[r2SCAN+rVV10] AgHg2InSe4 (I-42m, tetragonal): bulk modulus B0 = 51 GPa
[PBEsol] ScRhH (P4/mmm, tetragonal): logarithmic average phonon frequency ω_log = 23.1 meV, λ⟨ω²⟩ = 705 meV²
[r2SCAN+rVV10, from the optical spectrum] Ba2PdTe4 (Immm, orthorhombic): plasma frequency of the Drude term = 4.34 eV
[PBEsol] hcp zinc metal (remark: without LO-TO splitting): highest optical phonon frequency at Γ = 136 cm⁻¹ [lab value: highest zone-centre phonon 4.57 THz (hcp, 80 K, Γ3+ mode)]
[vdW-DF-cx] wurtzite boron monophosphide, 6 GPa: lowest Γ-point phonon frequency excluding acoustic modes (imaginary reported as negative) = 198.1 cm⁻¹
[r2SCAN] bismuth thioiodide (Pmmn, orthorhombic): volume per atom = 38 Å3/atom [lab value: BiSI (Pnma): volume 29.62 Å³/atom (diffraction)]
[r2SCAN] NaOH·2H2O (Pmm2): density = 1.64 g/cc, energy relative to competing phases = 27 meV atom⁻¹, atomization energy per atom = 3.54 eV/atom
[PBE] diholmium trisulfide (Pnma, orthorhombic): E_form = -2.1 eV/atom
[PBE] B2 ruthenium monosilicide, [110] axis strained uniaxially by -1.5%: lowest Γ-point phonon frequency excluding acoustic modes (imaginary reported as negative) = 193.7 cm⁻¹
[r2SCAN+U] FeThI5Br (C2/m, monoclinic): E_form = -1.1 eV/atom
[r2SCANh] Cu3BS3 (Cmc21, orthorhombic): volume per atom = 15 Å3/atom
[PBEsol+DMFT at 600 K] Li3Mn2In3O8 (R3m, rhombohedral), double counting: following, kelvin: 600: minimum of the magnetic-ion character at the VBM and at the CBM (DMFT, 0 if gapless or if the gap is set by a wide band) = 0.0 %
[PBE] Mg2BiI (I-42d, tetragonal): magnetic moment = 0.0 μB/atom
[PBE] W7Ir11Zn2 (Pmm2): density = 19.67 g/cc, atomization energy per atom = 7.35 eV/atom, D(EF) = 0.62 per eV per atom
[PBEsol on HSE06 bands+SOC] SrGaGeH (P3m1), +0.5% biaxial strain in the (0001) plane: isotropically averaged electron mobility μe at 300 K = 216.9 cm² V⁻¹ s⁻¹, average electron mobility in the strained plane at 300 K = 293.6 cm² V⁻¹ s⁻¹, mobility of electrons along the normal to the strained plane at T = 300 K = 63.54 cm² V⁻¹ s⁻¹, direction-averaged hole drift mobility at 300 K = 363.1 cm² V⁻¹ s⁻¹, mean mobility of holes parallel to the strained plane at 300 K = 420.8 cm² V⁻¹ s⁻¹, μp normal to the strained plane at 300 K = 247.6 cm² V⁻¹ s⁻¹
[r2SCAN] Mn5As2O12 (R-3, rhombohedral): density = 5.28 g/cc, energy relative to competing phases = 40 meV atom⁻¹, atomization energy per atom = 4.74 eV/atom
[r2SCAN] LaAu2Ge2 (I4/mmm, tetragonal): E_form = -0.6 eV/atom
[r2SCAN] Pt2Cu3 (P-3m1, trigonal): E_form = 0.1 eV/atom
[PET-OMat-S (machine-learned potential)] NbNiCu2 (F-43m, cubic): lowest Γ-point phonon frequency excluding acoustic modes (imaginary reported as negative) = 151.1 cm⁻¹
[r2SCAN+rVV10] K4MnO3I2 (P21/m, monoclinic): density = 2.92 g/cc, energy relative to competing phases = 23 meV atom⁻¹, atomization energy per atom = 3.71 eV/atom
[PBE] Ca2PdSn (Fm-3m): theoretical VBM–CBM gap = 0.0 eV
[r2SCAN] Li2NiTiO4 (I-4m2, tetragonal): volume per atom = 9 Å3/atom
[r2SCAN+rVV10, for the best-conducting or the mean polarisation] LaCuSb2 (P4/nmm, tetragonal), wavelength: 633, thickness: 10: lowest plasmon energy for the most conductive or the average polarisation = 14.49 eV
[PBE] CdPbSeTe (P3m1) (remark: doubtful: it includes the strain energy of another functional's geometry): E_form = -0.4 eV/atom